First-principles data

At the DFT (r2SCAN) level, Au2Mo (space group P6/mmm, #191) shows a density of 15.83 g/cm³, an energy above competing phases of 316 meV/atom, a cohesive energy of 3.82 eV/atom and a states at Fermi level of 0.36 per eV per atom.
At the DFT (LDA) level, Heusler AlNi2Sc shows a volume of 12.9 Å³/atom.
Measurements on Zn2SrN2 (P-3m1) find a band gap of 1.6 eV (powder). According to G0W0 with the Wannier-Mott model (from r2SCAN), Zn2SrN2 (space group P-3m1, #164) (remark: with the binding by the Wannier-Mott model) has a calculated optical gap by G0W0 and the Bethe-Salpeter equation of 1.62 eV.
At the DFT (r2SCAN) level, ThAc2N2 (space group P-3m1, #164) shows a largest atomic moment of 0.12 μB, a magnetisation of 0.14 T and a size of the spin polarisation at Fermi level of 14 %.
According to PET-OMAD-S (machine-learned potential), ordered Al0.5Ga0.5N (space group R-3m, #166) has a shear modulus (Hill average) of 159.8 GPa, a Young's modulus (Hill average) of 395.9 GPa, an elastic constant C11 of 524.3 GPa, an elastic constant C12 of 134.2 GPa, an elastic constant C13 of 96.17 GPa and an elastic constant C33 of 572.3 GPa.
According to a learned potential, Reuss's bound at 300 K, on a structure that the potential relaxed and DFT didn't, BaAu4Sn12 (space group Im-3) has a Reuss bulk modulus at 300 K by a learned potential of 71.1 GPa.
According to DFT (r2SCAN), V2CrB6 (space group P6/mmm) (no spin) has a density of 5.29 g/cm³, a cohesive energy of 6.15 eV/atom and a states at Fermi level of 0.40 per eV per atom.
According to DFT (r2SCAN), Fe3Te (space group Pmmn, #59) has a formation energy of 0.00 eV/atom.
At the DFT (r2SCAN) level, gamma-AlTi shows a density of states within about 0.2 eV of the Fermi level of 0.791 states/eV per atom and a mean Fermi velocity of 4.144 10⁵ m/s.
According to AM05, K4H3I (space group Pm-3m, #221) has a mean electron effective mass of 0.53 m_e.
At the DFT (LDA) level, ZnHgCdTe3 (space group P3m1, #156) shows a formation energy of -0.26 eV/atom.
At the r2SCAN+rVV10 level, a (111)-oriented surface of BeBaSe2 (space group C2/c, #15) shows a surface energy of 0.44 J/m2.
At the DFT (r2SCAN) level, KCuZnTe2 (space group I-4m2) shows a formation energy of -0.63 eV/atom.
At the DFT (r2SCAN) level, Co2MgLiH6 (space group P4/mmm, #123) (spin-paired calculation) shows a density of 3.85 g/cm³, a cohesive energy of 2.88 eV/atom and a states at Fermi level of 0.177 per eV per atom.
According to PET-OMat-S (machine-learned potential), TiRuPtSi2 (space group I-4m2) has an elastic constant C44 of 41.54 GPa, a Poisson's ratio (Hill average) of 0.343, a longitudinal speed of sound in a polycrystal of 5.554 km/s, a transverse speed of sound in a polycrystal of 2.716 km/s and an elastic Debye temperature of 365.4 K.
According to DFT (LDA), AlCuRh2 (space group P4/mmm, #123) has a density of states within about 0.2 eV of the Fermi level of 0.986 states/eV per atom, a mean Fermi velocity of 2.759 10⁵ m/s, a shear modulus (Hill average) of 92.35 GPa, a Young's modulus (Hill average) of 244.9 GPa, an elastic constant C11 of 392.2 GPa and an elastic constant C12 of 115.0 GPa.